Simulation summary

HSE06 hybrid DFT run on tetragonal scandium orthoniobate (ScNbO4) in P-4m2, under 12 GPa finished: theoretical minimum direct band gap = 3.735 eV [experiment: ScNbO4 (monoclinic wolframite-type, P2/c) at ambient pressure: band gap 4.8 eV (powder, UV-vis diffuse reflectance)]
RPBE run on ZnO in F-43m, at 10 GPa finished: theoretical minimum direct band gap = 0.754 eV [experiment: ZnO (zinc blende, F-43m) at ambient pressure: band gap 3.27 eV]
DFT (PBE) run on InBP2 in P3m1, (11-20) surface, 7.3 Å film finished: theoretical minimum direct band gap = 1.003 eV
GW (G0W0@PBEsol) run on orthorhombic yttrium monoaluminate (YAlO3) in Imma, under 2 GPa finished: theoretical minimum direct band gap = 6.468 eV
HSE06 hybrid DFT run on rocksalt lead monoselenide in Fm-3m, under 2 GPa finished: theoretical minimum direct band gap = 0.613 eV [experiment: PbSe (rocksalt, Fm-3m) at ambient pressure: smallest direct gap 0.29 eV (300 K)]
r2SCAN meta-GGA run on ZrTiO4 in I-4m2 finished: theoretical minimum direct band gap = 2.975 eV [experiment: ZrTiO4 (alloy, Pbcn): band gap 3.65 eV (diffuse reflectance at room temperature)]
HSE06@PBE run on orthorhombic ordered Al0.25Ga0.75N in Pmm2 finished: theoretical minimum direct band gap = 2.931 eV [experiment: Al0.25Ga0.75N (alloy, P63mc): band gap 3.95 eV (film, 106 nm, 300 K, spectroscopic ellipsometry)]
DFT (PBE) run on cristobalite-type boron orthophosphate, +1.5% isotropic strain within the (110) plane finished: theoretical minimum direct band gap = 7.649 eV
HSE06@PBE run on GaSe, sheet, +0.8% biaxial strain in its plane finished: theoretical minimum direct band gap = 2.851 eV
DFT-LDA run on trigonal C2SiTi in P3m1, under uniaxial strain of +1% in the [0001] direction finished: theoretical minimum direct band gap = 0.980 eV
HSE06@PBE run on trigonal AsGa6N5 in P31m, +1.6% isotropic strain within the (0001) plane finished: theoretical minimum direct band gap = 1.662 eV
r2SCAN+rVV10 run on monoclinic ordered GaSe0.75S0.25 in Cm finished: theoretical minimum direct band gap = 1.563 eV
r2SCAN meta-GGA run on Sn3Si5 in P-4m2 finished: theoretical minimum direct band gap = 0.397 eV
HSEsol run on trigonal ordered In0.25Ga0.5Sc0.25N in P3m1, under uniaxial strain of -0.5% in the [0001] direction finished: theoretical minimum direct band gap = 2.236 eV
HSE06 hybrid DFT run on monoclinic GeO6SiSn in P2 finished: theoretical minimum direct band gap = 4.525 eV
HSE06@PBE run on trigonal ordered In0.25Ga0.75Se0.5S0.5 in P3m1, under 1.5 GPa finished: theoretical minimum direct band gap = 1.734 eV
PBE0@PBE run on tetragonal Al2InN3 in I-4m2 finished: theoretical minimum direct band gap = 3.576 eV
DFT (PBEsol) run on rhombohedral ordered In0.2Ga0.4Al0.4As in R3m finished: theoretical minimum direct band gap = 0.191 eV
RPBE run on chalcopyrite AGS in I-42d, under 4 GPa finished: theoretical minimum direct band gap = 1.337 eV [experiment: AgGaS2 (chalcopyrite, I-42d) at ambient pressure: band gap 2.64 eV (298 K, direct)]
HSE06 hybrid DFT run on rutile (titanium(IV) oxide), (100) surface plane, 11.6 Å thick layer finished: theoretical minimum direct band gap = 3.534 eV [experiment: bulk TiO2 (rutile, P42/mnm): smallest direct gap 3.2 eV]
PBE0 run on Nowotny–Juza lithium zinc nitride finished: theoretical minimum direct band gap = 2.460 eV [experiment: band gap 1.98 eV (photoacoustic spectroscopy)]
GW (G0W0@PBE) run on rocksalt calcium monosulfide, +0.8% isotropic strain within the (111) plane finished: theoretical minimum direct band gap = 4.993 eV [experiment: unstrained CaS (NaCl type, Fm-3m): smallest direct gap 5.34 eV (single crystal, 2 K, direct gap at X point)]
DFT-LDA run on fluorite cadmium difluoride, same cell size and shape as CaF2 finished: theoretical minimum direct band gap = 3.351 eV [experiment: unstrained CdF2 (Fm-3m): smallest direct gap 8.4 eV]
WC run on orthorhombic N2OTi2 in Cmc21, (010) surface plane, 6.0 Å thick layer finished: theoretical minimum direct band gap = 2.296 eV
HSE06+D3(BJ)-ATM run on orthorhombic ordered Ga0.75Al0.25P0.75Sb0.25 in Pmm2, same cell size and shape as Ga3AlAs3Sb finished: theoretical minimum direct band gap = 1.444 eV
GW (G0W0@PBE) run on tetragonal CGe2O2 in I-4m2 finished: theoretical minimum direct band gap = 2.663 eV
PBEsol0 run on Al2PSb in P-4m2, +2% uniaxial strain along [100], other dimensions held finished: theoretical minimum direct band gap = 1.790 eV
DFT (PBEsol) run on periclase (magnesium monoxide) finished: theoretical minimum direct band gap = 4.634 eV [experiment: band gap 7.7 eV (direct, optical)]
HSE06@PBE run on orthorhombic AlGa2Sb3 in Imm2 finished: theoretical minimum direct band gap = 1.127 eV
GW (G0W0@PBE) run on trigonal AlIn2P3 in P3m1, under uniaxial strain of -1.6% in the [0001] direction finished: theoretical minimum direct band gap = 1.741 eV
GLLB-SC run on molybdenum(IV) telluride (MoTe2), sheet, bilayer, one layer rotated by 180°, Te at the hollow site finished: theoretical minimum direct band gap = 1.517 eV
HSE06 hybrid DFT run on altaite (lead monotelluride), under 1 GPa finished: theoretical minimum direct band gap = 1.042 eV [experiment: PbTe (rocksalt, Fm-3m) at ambient pressure: smallest direct gap 0.32 eV (300 K, direct)]